Computed values

RbCs3S2 in P-4m2 by r2SCAN+D3(BJ) => computed band gap 2.28 eV
KTaB2O6 in R-3 by DFT (r2SCAN) => computed band gap 3.98 eV
Cu4Se3 in Fd-3m by hybrid DFT (HSE06) => computed band gap 0.00 eV
InRhNiHf in F-43m, in the unit cell of HfRuRhIn by HISS => computed band gap 0.00 eV
VLi2KO4 in I-42m by r2SCAN0 => computed band gap 6.73 eV
C18H24FeN14O6 in R-3 by hybrid DFT (HSE06) => computed band gap 3.14 eV
AgCuCdSiS4 in I-4 by DFT (r2SCAN) => computed band gap 1.27 eV
Sc5S6 in C2/m by DFT (r2SCAN) => computed band gap 0.00 eV
ScAgCaF6 in P42nm by hybrid DFT (HSE06) => computed band gap 5.14 eV
Mn2Au10AlIn in I4/mmm by PBEsol+DMFT => computed band gap 0.00 eV
CaSb2H2F14 in P21/c by hybrid DFT (HSE06) => computed band gap 7.53 eV
Pd2La2O7 in Fd-3m by hybrid DFT (HSE06) => computed band gap 2.04 eV
titanium oxydifluoride in P4/mmm by hybrid DFT (HSE06) => computed band gap 3.84 eV [experiment: TiOF2 (cubic, Pm-3m): band gap = 2.97 eV (powder, UV-Vis diffuse reflectance)]
Rb3CeU2Se6 in C2/m by r2SCAN+rVV10 => computed band gap 0.30 eV
α-As2Te3 in C2/m by GW (G0W0 from r2SCAN) => computed band gap 0.75 eV [experiment: band gap = 1.0 eV (298 K)]
BrI in Cmcm, -1% biaxial strain in the (001) plane by r2SCAN+D3(BJ) => computed band gap 1.32 eV
Pt2B in P63/mmc, +0.75% biaxial strain in the (0001) plane by HISS+SOC => computed band gap 0.00 eV
Al5N2As3 in I-4m2, in the unit cell of Ga5N2As3 by hybrid DFT (HSE06) => computed band gap 1.70 eV
RuYO4 in Pc by hybrid DFT (HSE06) => computed band gap 2.03 eV
Ru2WTa3, (101) surface slab, ~9 Å slab cut parallel to {310} of the cubic parent structure, with Cu occupying the outermost Ru sites by hybrid DFT (HSE06) => computed band gap 0.00 eV
Bi2Pd5Sr in Immm by DFT (r2SCAN) => computed band gap 0.00 eV
UGa2KCl8 in P2/m by hybrid DFT (HSE06) => computed band gap 1.58 eV
TiMgN2 in R-3m, external pressure of 3 GPa by hybrid DFT (HSE06) => computed band gap 1.29 eV
magnesium germanium nitride in R-3m by r2SCAN0 => computed band gap 4.85 eV [experiment: MgGeN2 (Pna21): band gap = 4.28 eV (film, optical transmittance)]